{"formula": "CaAu₂GeSe₂S₂", "sg": "C2, No. 5", "xc": "r2SCAN and r2SCAN+rVV10", "remark": "signs depend on the cell's orientation", "electro-optic tensor element r12 [pm/V]": 1.81, "electro-optic tensor element r41 [pm/V]": 1.15, "electro-optic tensor element r63 [pm/V]": -1.13, "electro-optic tensor element r43 [pm/V]": -1.06, "electro-optic tensor element r32 [pm/V]": -0.84, "electro-optic tensor element r22 [pm/V]": 0.53}
{"formula": "Ba₃Zn₂Ga(100) slab", "sg": "C2/c, No. 15", "xc": "r²SCAN", "surface energy per unit area [J/m2]": 0.5}
{"formula": "GaBF₄", "sg": "Pnma, No. 62", "xc": "r²SCAN", "magnitude of the B quadrupole coupling constant [MHz]": 0.201, "highest NQR transition frequency for B [MHz]": 0.101}
{"formula": "tetragonal AlInP₂(112) [zincblende (110)]/cubic RbCaF₃(110) heterojunction", "xc": "r2SCAN+rVV10 with HSE06 band edges", "barrier height for holes going from AlInP₂ to RbCaF₃ [eV]": 4.90, "barrier height for electrons going from RbCaF₃ to AlInP₂ [eV]": -1.63}
{"formula": "alpha-PbO2-type germanium dioxide", "experimental value": "GeO2 (P42/mnm): volume 9.23 Å³/atom (diffraction)", "xc": "SCAN", "V/N [Å³/atom]": 9}
{"formula": "paratellurite (tellurium dioxide)", "case": "(100) slab, Te-terminated, with O beneath", "xc": "r²SCAN", "out-of-plane displacement of outer tellurium atoms (positive away from the slab centre) [Å]": -0.17}
{"formula": "C10H16Cl2N4O8", "sg": "P-1", "xc": "r2SCAN+rVV10", "chlorine electric field gradient (Vzz) [×10²¹ V/m²]": 0.60, "ηQ(Cl)": 0.46, "magnitude of the Cl quadrupole coupling constant [MHz]": 1.19, "highest NQR transition frequency for Cl [MHz]": 0.613}
{"formula": "Zr₂As₂SeS", "sg": "Imm2, No. 44", "xc": "r²SCAN", "volume-normalised absorption cross-section of a small spherical particle in water over 400–700 nm [μm²/μm³]": 9.5, "volume-normalised absorption cross-section of a small spherical particle in water over 700–1350 nm [μm²/μm³]": 5.0}